crystal; space group; system; theory; remark; magnetization M [μ_B/atom]; experiment
PtNiCo6; Fm-3m; -; DFT (r2SCAN); -; 1.59; -
Co5MgLa2B2; P4/mbm; -; DFT (r2SCAN); -; 0.05; -
AlNi9Cr2; P4/mmm; -; DFT (r2SCAN); -; 0.29; -
GaAg2Ti; P4/mmm; -; TM; -; 0.25; -
ordered Mg0.8Zn0.2Se; R3m; -; HSEsol; -; 0.00; -
CuIBr3; P-1; -; r²SCAN+rVV10; -; 0.00; -
GaFeY4; P-1; -; DFT (r2SCAN); -; 0.00; -
In2Bi2Te5; Cm; -; HSEsol; -; 0.00; -
Sr4Cu3Si; Pmm2; -; DFT (r2SCAN); -; 0.04; -
GaFe2MnN4; I-42m; -; DFT (r2SCAN); -; 0.00; -
RaRhP; P213; -; DFT (r2SCAN); -; 0.00; -
NaGdS2 (sodium gadolinium sulfide); R-3m; -; DFT (r2SCAN); -; 0.00; saturation moment per atom 1.8 μB (powder, 0.5 K, SQUID magnetometry)
nickel orthosilicate spinel; -; -; r²SCAN+U; -; 0.00; -
TaGaC; P-3m1; -; DFT (r2SCAN); -; 0.00; -
MnYB4; Pbam; -; DFT (r2SCAN); -; 0.00; -
FeCuLiO4; Imma; -; r²SCAN+U; -; 0.00; -
YB2C2; Pbam; -; DFT (r2SCAN); -; 0.00; -
CoPd6Cu; P4/mmm; -; DFT (r2SCAN); -; 0.47; -
CdI2-type iron(II) bromide; P-3m1; spins parallel; v2-sregTM; -; 1.33; FeBr2 (P-3m1): saturation moment per atom 1.416 μB (in a saturating field, 4.2 K, magnetization above the metamagnetic transition at 3.15 T)
TaCr2AlC2; P63/mmc; -; AM05; -; 0.46; -
PbVNi2; Cmcm; -; DFT (r2SCAN); -; 0.00; -
hilgardite-type Eu2B5O9Br; -; -; DFT (r2SCAN); -; 0.82; -
FePd6Ni2; Fmmm; +2.4% biaxial strain in the (001) plane; BEEF-vdW; -; 0.72; -
Mg7NiO8; P4/mmm; -; r²SCAN+U; -; 0.00; -
WK2S4; Pnma; -; HSE06+D3; -; 0.00; -
Cd3Ni3Mg2; P4/mmm; -; DFT-PBEsol; -; 0.00; -
Cu2Ir3La; P6/mmm; -; DFT (r2SCAN); -; 0.00; -
Ni6PdFe5; Cmmm; -4.5% uniaxial strain along [100]; DFT (LDA); -; 1.41; -
MgLi5SbSe2; Imm2; -; r²SCAN+rVV10; -; 0.00; -
ZnCr2N; P6_3/mmc; -; DFT (r2SCAN); -; 0.00; -
Rh2Pt3Cu; P4/mmm; -; DFT (r2SCAN); -; 0.00; -
Ir3Cr(111); Pm-3m; 6.5 Å film; DFT (r2SCAN); doubtful; 0.51; -